First-principles data

With HSE06 hybrid DFT, we obtain for Ca8As5Br (I-4) a theoretical energy gap of 2.12 eV.

With HSE06 with spin-orbit coupling, we obtain for scheelite-type PbWO4 (I41/a) (on the r2SCAN structure) a theoretical energy gap of 4.17 eV. In experiments on it, the optical gap is 4.3 eV (exciton peak from polarized reflectivity).

With HSE06 hybrid DFT, we obtain for AlB3N4 (P-4m2) (at 12 GPa) a theoretical energy gap of 4.75 eV.

Calculations on Ge3Sb2S6 (R3m) with HSE06 hybrid DFT yield a theoretical energy gap of 0.00 eV.

Calculations on gahnite (ZnAl2O4) (-1.5% uniaxial strain along [110]) with HSE06 hybrid DFT yield a theoretical energy gap of 5.97 eV.

Calculations on Sr5Nb3O13 (P63/m) with HSE06 hybrid DFT yield a theoretical energy gap of 3.59 eV.

Calculations on BaNi2Ga3 (Cmcm) with r2SCAN meta-GGA yield a theoretical energy gap of 0.00 eV.

Calculations on LiIn3GaP3TeS (P2) with HSE06 hybrid DFT yield a theoretical energy gap of 1.85 eV.

With DFT-LDA, we obtain for AlBAs2 (P-4m2) (+1.6% uniaxial strain along [001]) a theoretical energy gap of 0.43 eV.

Calculations on Sc3ZrZn4 (P4/mmm) with r2SCAN meta-GGA yield a theoretical energy gap of 0.00 eV.

Calculations on BaZrSe3 (Pnma) with an optimally tuned hybrid with spin-orbit coupling yield a theoretical energy gap of 1.39 eV.

With HSE06 hybrid DFT, we obtain for AuInS (P21/c) a theoretical energy gap of 1.38 eV.

With HSE06 hybrid DFT, we obtain for Rh2CuIn (P4/mmm) a theoretical energy gap of 0.00 eV.

Calculations on Sc4PdHg (P4/mmm) with r2SCAN+rVV10 yield a theoretical energy gap of 0.00 eV.

With HSE06 hybrid DFT, we obtain for Al2Sn2Se5 (C2/m) a theoretical energy gap of 0.88 eV.

Calculations on Ti3Ni2Si3Ge (Cm) (on the lattice of Hf3Ni2Si3Ge) with r2SCAN meta-GGA yield a theoretical energy gap of 0.00 eV.

Calculations on Pd4Mg3Al (Im-3m) with HSE06 hybrid DFT yield a theoretical energy gap of 0.00 eV.

Calculations on TiNb3O6 (R-3) with HSE06 hybrid DFT yield a theoretical energy gap of 1.37 eV.

Calculations on Mg8ZnN6 (C2/m) with HSE06 hybrid DFT yield a theoretical energy gap of 2.28 eV.

With HSE06 hybrid DFT, we obtain for LaWN3 (R3c) a theoretical energy gap of 2.03 eV. In the lab, LaWN3 (R3c) shows a band gap of 1.2 eV (powder).

With r2SCAN+rVV10, we obtain for SrPbCuO2F2 (Cmcm) a theoretical energy gap of 0.00 eV.

With HISS, we obtain for HgZn2SeTe2 (Imm2) (-0.5% uniaxial strain along [010]) a theoretical energy gap of 1.46 eV.

Calculations on oP10-FeB4 (+3% uniaxial strain along [010]) with DFT (PBEsol) yield a theoretical energy gap of 0.00 eV. In experiments on unstrained FeB4 (Pnnm), the band gap is 0 eV (a metal, no gap).

With HSE06 hybrid DFT, we obtain for GdAg14Cd6InSn6Te14Se14 (C2) a theoretical energy gap of 0.65 eV.

With HSE06 hybrid DFT, we obtain for CdTi(BO3)2 (R-3) a theoretical energy gap of 4.47 eV.

Calculations on Mn4Ir2Ga2C (P4/mmm) with r2SCAN meta-GGA yield a theoretical energy gap of 0.00 eV.

With PBEsol with its own U and V, we obtain for monazite-type SrCrO4 (on the r2SCAN structure) a theoretical energy gap of 3.88 eV. When SrCrO4 (P21/c) is measured, the band gap is 2.44 eV (powder, UV-visible diffuse reflectance).

Calculations on CrRh3S4 (P-43m) with r2SCAN meta-GGA yield a theoretical energy gap of 0.00 eV.

Calculations on C6H6N2O2Te (P-1) (at 0.5 GPa) with HSE06+D3(BJ) yield a theoretical energy gap of 2.97 eV.

With HSE06 hybrid DFT, we obtain for CaY2RhO6 (P21/c) a theoretical energy gap of 1.57 eV.

With HSE06 hybrid DFT, we obtain for perovskite CaHfO3 a theoretical energy gap of 6.15 eV.

With AM05, we obtain for Mg3ZnO4 (C2/m) (+1.5% biaxial strain in the (100) plane, other dimensions held) a theoretical energy gap of 3.11 eV.